Computed values

Li2Ag4Ca3Mg3F18 [P4/mmm], ion: Mn2+; a hybrid's calculation of manganese's light (HSE06 ΔSCF on r²SCAN+U's structure, scaled to measurement); luminescence energy of divalent manganese 2.23 eV
monoclinic ZnSiO3 pyroxene; a hybrid's calculation of manganese's light (HSE06 ΔSCF on r²SCAN+U's structure, scaled to measurement); luminescence energy of divalent manganese 1.833 eV
spinel CdAl2O4 [Fd-3m, cubic]; a hybrid's calculation of manganese's light (HSE06 ΔSCF on r²SCAN+U's structure, scaled to measurement); luminescence energy of divalent manganese 2.4 eV
Sr2Ca3F10 [R-3m], ion: Mn2+; a hybrid's calculation of manganese's light (HSE06 ΔSCF on r²SCAN+U's structure, scaled to measurement); luminescence energy of divalent manganese 2.46 eV